DFT results

* O4TiW (space group P2/m): r2SCAN+U and PBEsol+U centre of the most intense infrared absorption band 188 cm⁻¹, IR intensity of the most intense mode 2193 km/mol, total IR intensity 10695 km/mol, highest LO frequency of the IR-active modes 791 cm⁻¹
* ILa2O8Tl (space group C2/m): r2SCAN shifted to the HSE06 gap energy at which direct absorption first reaches 1 per micrometre 4.12 eV, calculated optical absorption onset relative to Eg 1.00 eV, energy at which direct absorption first reaches 10 per micrometre 4.58 eV, direct-transition absorption coefficient α(589 nm) 0.00 per μm, limiting efficiency of a 0.5-micrometre-thick solar cell based on the direct absorption spectrum 0.1 %
* CuS3ScSr (space group Cmcm): r²SCAN r2SCAN gap without SOC 1.16 eV [expt.: band gap 2.24 eV (powder, diffuse reflectance)]
* BaGaZn2 (space group Amm2): r²SCAN elastic shear modulus 21.9 GPa, Young's modulus E 56.3 GPa, transverse contraction ratio 0.29, mass density 5.88 g/cm^3, B 43.8 GPa, A^U 0.91
* Rh6ScW (space group P4/mmm): r²SCAN color coordinate L* 85, CIE a* 0.00, b* (CIELAB color) 4, chroma (C*ab) 4
* Mo2C (space group Pnnm): r²SCAN R(450 nm) 53 %, R(550 nm) 56 %, R(633 nm) 57 %, R(650 nm) 58 %
* C21H18O (space group P-1): r2SCAN+rVV10 hull distance 158 meV per atom, cohesion energy 5.22 eV/atom, mass density 1.31 g/cm^3
* BaLu2O3 (space group P-3m1): AM05 mean atomic volume 15.0 A^3/atom